compound	symmetry	system	expt.	theory	remark	result
NiLaBN	No. 129	-	volume 13.29 Å³/atom (diffraction)	r²SCAN	-	average volume per atom 13.0 Å³/atom
BeCs₃F₅	No. 140	-	-	r²SCAN	-	K0 28 GPa
CuMgBa	No. 189	-	-	r²SCAN	-	minimum magnesium–copper bond distance d_min 2.83 Å; minimum barium–copper bond distance d_min 3.30 Å
CdMgSi₂P₄	No. 82	missing P atom, growth conditions giving the lowest defect formation energy	-	r2SCAN with HSE06 band edges	-	formation energy for EF in the middle of the band gap 2.60 eV
AlTi₄C₂Se	No. 187	-	-	r²SCAN	-	interband ε2 at 0.5 eV 45; interband ε2 at 0.75 eV 47; interband ε2 at 1 eV 33; interband ε2 at 1.25 eV 28; interband ε2 at 1.5 eV 21; interband ε2 at 2 eV 17
TeSe	No. 1	-	-	r2SCAN+rVV10	-	45 component of the elastic stiffness tensor in Voigt notation 0.7 GPa; 46 component of the elastic stiffness tensor in Voigt notation 1.0 GPa; 56 component of the elastic stiffness tensor in Voigt notation 12.0 GPa
ferroelectric LiNbO3	R3c	neutral Li vacancy, Li-rich	-	r²SCAN	-	defect formation enthalpy ΔHf 5.65 eV
Ti2NbAl3	Cmmm	-	-	r²SCAN	-	Drude plasma frequency 4.81 eV; r.m.s. Fermi speed 4.93 ×10⁵ m/s; product of resistivity and mean free path 10.9 ×10⁻¹⁶ Ω m²; smallest intraband plasma frequency 4.52 eV; Drude plasma energy (maximum over directions) 5.19 eV; ρ × λ (best axis) 9.89 ×10⁻¹⁶ Ω m²
Ta3Mo	P21/m	-	-	r²SCAN	-	DOS at the Fermi level 0.86 per eV per atom
SnO	Pmn21	-1.5% biaxial strain in the (100) plane	unstrained SnO (P4/nmm): band gap 0.7 eV (indirect, approximate)	r2SCAN+D3(BJ)	-	computed band gap 1.57 eV
NaLiYCl5	C2/c	-	-	r2SCAN+rVV10	-	E(VB) − E(VB−1) 0.00 eV
Ti₂La₂O₇	No. 4	-	density 5.78 g/cm³ (monoclinic layered perovskite, theoretical density from unit cell)	SCAN	-	theoretical density 5.79 g/cm^3
MgSc2O4	Cmce	-	-	GGA-PBEsol	-	heat of formation -3.17 eV/atom
Mo2CCl2	P-3m1	-	-	HSE06+D3	-	maximum local magnetic moment 0.93 Bohr magnetons; μ0M 0.00 T
Mg₃TeO₆	No. 148	missing O atom, Wyck. 18f, x/a = 0.03, y/b = 0.2, z/c = 0.4	-	DD-RSH-CAM	further charges may be stable	(+2/+1) defect level above the top of the valence band 3.89 eV; (+2/+1) defect level below the bottom of the conduction band 3.34 eV; (+1/0) defect level above the top of the valence band 4.05 eV; (+1/0) defect level below the bottom of the conduction band 3.18 eV
CdCu₂GeTe₂S₂	No. 5	-	-	r²SCAN	-	ΔE_hull 41 meV/atom; cohesive energy 3.24 eV/atom; theoretical density 5.48 g/cm^3; spin-orbit-corrected formation energy per atom -0.341 eV/atom
SnBaO₃	No. 62	-	SnBaO3 (perovskite, Pm-3m): band gap 3.1 eV	r2SCAN with spin–orbit coupling	-	band gap Eg including spin-orbit coupling (r2SCAN) 2.91 eV
LaAuSb	P63/mmc	121Sb Mössbauer spectrum	-	r2SCAN+rVV10	-	Sb isomer shift δ (vs. InSb) 1.17 mm/s; signed quadrupole coupling constant (QCC) of Sb 5.42 mm/s; main component Vzz of the EFG tensor at Sb -12.4 ×10²¹ V/m²; asymmetry parameter of the electric field gradient at Sb 0.00
TbB12	Fm-3m	(001) surface, 7.4 Å film	-	PBEsol+SOC	-	N(E) within ~0.2 eV of EF 0.624 states/eV per atom; largest local magnetic moment (spin contribution) 5.687 Bohr magnetons; magnitude of the largest atomic orbital magnetic moment 1.281 Bohr magnetons
Si₃Ge₂Sn	No. 119	-	-	r²SCAN	-	average volume per atom 23.1 Å³/atom
SrBOF₃	No. 14	300 K	-	r²SCAN	-	lattice thermal conductivity (κl) along [100] 1.6 W/mK; κL,b 1.2 W/mK; c-axis lattice thermal conductivity 3.5 W/mK
AlNa₂KO₃	No. 62	-	-	r²SCAN	-	density-of-states mass of conduction electrons 0.43 m_0; 300 K effective density of conduction-band states NC 7.1e+18 cm⁻³; energy difference between the first and second conduction bands 1.62 eV; effective mass (holes) 5.8 m_0; hole DOS mass mdh 13 m_0; NV (300 K) 1.1e+21 cm⁻³
NaB₃O₇H₄	No. 15	-	-	r²SCAN	-	density-of-states mass of conduction electrons 0.58 m_0; 300 K effective density of conduction-band states NC 1.1e+19 cm⁻³; energy difference between the first and second conduction bands 1.36 eV; effective mass (holes) 22 m_0; hole DOS mass mdh 15 m_0; NV (300 K) 1.5e+21 cm⁻³
PbVO3	P4mm	(100) surface	-	r²SCAN	-	surface energy per unit area 0.78 J/m^2